Calculated properties

NbCl₄ in C2/m, at a temperature of 600 K by r2SCAN+rVV10 -> lattice thermal conductivity along the b axis 3.0 W m⁻¹ K⁻¹
Cs₂CuNbS₄ in Fddd by r2SCAN+rVV10 -> electron effective mass along the a axis 1.4 m_e, electron effective mass me* along the c direction 2.1 m_e, b-axis electron effective mass 2.3 m_e
AlAsSe₃ in P2₁ by G0W0 with spin-orbit coupling -> theoretical band gap 2.37 eV
double perovskite LiSr₂ReO₆ in Fm-3m by r²SCAN -> bulk modulus B0 105 GPa
Pb₂SeS in P4/mmm, sheared by +1.5% between the [001] and [110] axes by HSE -> mean nearest-neighbour distance 3.036 Å, minimum first-shell coordination distance d_min of Pb 3.036 Å, maximum first-shell Pb–neighbour separation r_max 3.038 Å
Nb₁₄VSn in P4/mmm by r²SCAN -> Nb 4d contribution to N(EF) in states per eV per Nb atom 1.02, V 3d contribution to N(EF) in states per eV per V atom 0.91, Sn 5s contribution to N(EF) in states per eV per Sn atom 0.10, Sn 5p contribution to N(EF) in states per eV per Sn atom 0.29
FeNi₂Zn in P4/mmm by r²SCAN (remark: metallic, and in good metals electrons carry most of the heat) -> B/G 2.37, longitudinal wave speed cL 5.63 km/s, shear wave velocity 2.92 km/s, average speed of sound 3.27 km/s, T_Debye 433 K, κL,min 1.3 W m⁻¹ K⁻¹
Ra₂PdO₃(0 0 1) in Immm, film 13.5 angstroms in thickness by HSE (remark: doubtful: this k-mesh is coarse for a metal) -> E_vac − E_CBM 1.35 eV
BaAu2F12 in P-4m2 by r2SCAN+D3(BJ) -> enthalpy of formation -1.68 eV atom⁻¹
Ba(OH)I·4H₂O in P-1 by HSE -> theoretical direct band gap 4.82 eV, theoretical SOC-corrected band gap 4.64 eV, theoretical Eg^dir (with SOC) 4.64 eV
Mn₂Fe₅ in P-1 by r²SCAN -> minimum anti-site pair energy -0.21 eV
RbSbF4 in Ama2, (010) surface, another cut by r²SCAN -> surface energy 0.16 J m⁻²
zinc-blende AlP in F-43m, +1% uniaxial strain along [110] by GGA-PBEsol -> frequency of the lowest Γ-point optical mode (negative values denote imaginary frequencies) 431.5 1/cm, directionally averaged lattice thermal conductivity κL at room temperature 85.92 W m⁻¹ K⁻¹, average lattice thermal conductivity of the isotopically pure crystal at room temperature 85.92 W m⁻¹ K⁻¹; vs experiment: unstrained AlP (F-43m): thermal conductivity = 0.9 W/(cm K) (300 K)
Zr₆AlSn in P4/mmm by r²SCAN -> absorptive part of the interband relative permittivity at 0.5 eV 92, absorptive part of the interband relative permittivity at 0.75 eV 63, absorptive part of the interband relative permittivity at 1 eV 48, absorptive part of the interband relative permittivity at 1.25 eV 35, absorptive part of the interband relative permittivity at 1.5 eV 30, absorptive part of the interband relative permittivity at 2 eV 20
ZrAt2 in P63/mmc, temperature: 600, bands: hse06, carriers: electrons, doping: 19 by r2SCAN's bands fitted to HSE06's (with spin-orbit coupling) -> input bandgap (HSE06+SOC) 0.54 eV
AsS2 in C2 by r2SCAN+rVV10 -> stiffness matrix element C44 4.0 GPa, stiffness matrix element C55 4.9 GPa, stiffness matrix element C66 20.2 GPa, stiffness matrix element C15 0.8 GPa, stiffness matrix element C25 -0.4 GPa, stiffness matrix element C35 -0.9 GPa
RhPb in P6/mmm by PET-OMATPES (a learned potential that was trained on r2SCAN), at its own relaxed structure and not DFT's -> enthalpy of formation -0.14 eV atom⁻¹; vs experiment: formation enthalpy = -33 kJ/mol (high-temperature direct synthesis calorimetry)
Pnma Sn₂S₃(001) covered by P6₃/mmc Lu(10-10) by r2SCAN+rVV10 (remark: this method failed a lab check: work of separation) -> work per unit area to separate the interface into two free surfaces 3.87 J m⁻²
Be₂SnGeP₄ in I-4 by HSE06 with spin–orbit coupling -> intrinsic σ/τ along the a axis at 900 K 0.00048 ×10¹⁸ per Ω m s, intrinsic σ/τ along c at 900 K 0.00028 ×10¹⁸ per Ω m s
ScRu₂Si in Fm-3m by r²SCAN -> bulk modulus B0 212 GPa
P-4m2 InGaAs₂(001) [zincblende (100)] covered by P-3m1 Co₂AlSi₂(01-11) by r2SCAN+rVV10 (remark: this method failed a lab check: work of separation) -> work per unit area to separate the interface into two free surfaces 1.43 J m⁻²
LaPtGa₂ in Cmcm, neutral Ga vacancy by r²SCAN -> change in net spin moment caused by a single vacancy 0.00 μB
K₂TiGeS₅ in Cmc2₁ by r2SCAN+rVV10 -> hole effective mass along [100] 0.41 m_e, c-axis hole effective mass 8.5 m_e
Mg₆GaBi in Amm2 by r²SCAN -> occupation n_6p per Bi atom 4.4, barycentre of the filled part of the Bi 6p band referenced to the Fermi energy -3.35 eV